Calculated properties

When hexagonal intermetallic Ta2Fe3Ir (P63/mmc, no. 194) is calculated with r²SCAN + spin-orbit coupling, the magnetic anisotropy constant is -8.08 MJ/m³ and the magnetic anisotropy energy is -1.4 meV per magnetic atom.
When Th2BeC2 (I4/mmm) is calculated with r2SCAN, the colour CIELAB (L*) is 68, the colour CIELAB (a*) is 6, the colour CIELAB (b*) is 6 and the colour CIELAB (C*) is 9.
When rhombohedral barium nickel osmium oxide Ba4NiOs2O12 (R-3m, no. 166) is calculated with r²SCAN+U, the states at Fermi level with spin-orbit coupling is 0.23 per eV per atom.
We ran r²SCAN with HSE06 band edges on N_O in rhombohedral O12TeY6 (R-3, no. 148) (18f (0.04, 0.18, 0.89), growth conditions giving the lowest defect formation energy) and found that its formation energy with Fermi level in mid gap is 3.45 eV.
We ran r2SCAN on the (110) surface of Ag3PO4 (I-42m) (ending in half a plane of Ag over O) and found that its surface energy is 0.45 J/m².
Experiment gives Cu2O(SO4) (C2/m) a volume of 11.94 Å³/atom (diffraction). When Cu2O(SO4) (C2/c) is calculated with r²SCAN+U, the volume is 10.8 Å³ per atom.
We ran r2SCAN on tetragonal Ag5O4PTe (P4/nmm, no. 129) and found that its bulk modulus is 67 GPa.
We ran HSE06 + spin-orbit coupling on electrons in Mg2V2O7 (P-1) (remark: The electrons are so heavy that they may hop rather than move in bands, which the calculation assumes) and found that its Seebeck coefficient at 900 K (doping 1e+18 per cm³) is -828 μV/K, its Seebeck coefficient at 900 K (doping 1e+19 per cm³) is -629 μV/K, its Seebeck coefficient at 900 K (doping 1e+20 per cm³) is -431 μV/K and its Seebeck coefficient at 900 K (doping 1e+21 per cm³) is -233 μV/K.
When cubic intermetallic NiCu3 (Pm-3m, no. 221) (at the lattice parameters of NiPt3) is calculated with r2SCAN, the net moment is 0.00 μB per atom.
When monoclinic potassium silver gold chloride K3Ag2AuCl6 (C2/m, no. 12) is calculated with HLE16, the mean electronic relative permittivity is 1.942 and the long-wavelength refractive index (mean over directions) is 1.393.
When C3H5N3O8 (Cmc21) (at 8 GPa) is calculated with HSE06+D3(BJ) (remark: doubtful), the mean electron mass is 6.10 electron masses.
We ran r2SCAN on TiWMn (I4mm) and found that its density of states within about 0.4 eV of the Fermi level is 0.434 states/eV per atom.
When rhombohedral intermetallic Ca4Ga2Al (R-3m, no. 166) is calculated with r2SCAN, the states at the Fermi level is 0.37 per eV per atom.
We ran LDA on Cd_Al in tetragonal aluminium (Al) (I4/mmm, no. 139) (sublattice concentration 1/36) and found that its density of states within about 0.4 eV of the Fermi level is 0.412 states/eV per atom.
When a (10-10)-oriented trigonal CN2O2Yb2 surface (P-3m1, no. 164) (terminated by half a layer of CN2 over YbO) is calculated with r2SCAN, the outer atoms move out from slab middle (C) is -0.25 Å.
We ran r2SCAN on WFe4Rh (F-43m) and found that its interband ε2 (3 eV) is 21 and its interband ε2 (5 eV) is 11.
We ran HSE06 on a (101)-oriented monoclinic lanthanum copper manganese selenide LaCuMnSe3 surface (P21/m, no. 11) (terminated by Se over Mn, from the bulk band edges) and found that its surface ionization energy is 5.90 eV.
We ran r²SCAN + spin-orbit coupling on electrons in Cu2TiTe3 (C2/m) (remark: The undoped crystal's own electrons and holes change the coefficient by 10 μV/K or more up to 10²⁰ per cm³ at 300 K, up to 10²⁰ at 600 K and up to 10²¹ at 900 K, and the second set's often at heavier doping and lower temperature too. Those values, of which some even have their sign reversed, hang on the overlap, and on giving electrons and holes the same relaxation time. r2SCAN can close a real gap) and found that its Seebeck coefficient at 600 K (doping 1e+18 per cm³) is 19 μV/K, its Seebeck coefficient at 600 K (doping 1e+19 per cm³) is 13 μV/K, its Seebeck coefficient at 600 K (doping 1e+20 per cm³) is -50 μV/K and its Seebeck coefficient at 600 K (doping 1e+21 per cm³) is -53 μV/K.
We ran HSE06 on O on N's site in Hf2ON2 (I4/mmm) and found that its transition level above valence band (+1/0) is 2.99 eV and its transition level below conduction band (+1/0) is 0.04 eV.
When tetragonal As2Ba2O2Zn3 (I4/mmm, no. 139) is calculated with HSE06 + spin-orbit coupling, the undoped conductivity over relaxation time (600 K) is 0.00039 ×10¹⁸ per Ω m s and the undoped conductivity over relaxation time (900 K) is 0.017 ×10¹⁸ per Ω m s.
We ran r²SCAN+D4 on Ag2BiAlS4 (Pmn21) and found that its energy of formation is -0.61 eV per atom.
When MoRhIr2 (Amm2) is calculated with r2SCAN, the states at the Fermi level is 0.63 per eV per atom.
We ran r²SCAN+rVV10 shifted to the HSE06 gap on monoclinic cesium strontium niobium sulfide CsSrNbS4 (P21/m, no. 11) and found that its refractive index at 589 nm (perpendicular to the ab plane) is 2.26, its refractive index at 589 nm (along b) is 2.30 and its refractive index at 589 nm (along a) is 2.34.
When cubic iron germanide Fe3Ge (Fm-3m, no. 225) is calculated with BEEF-vdW, the calculated band gap is 0.00 eV.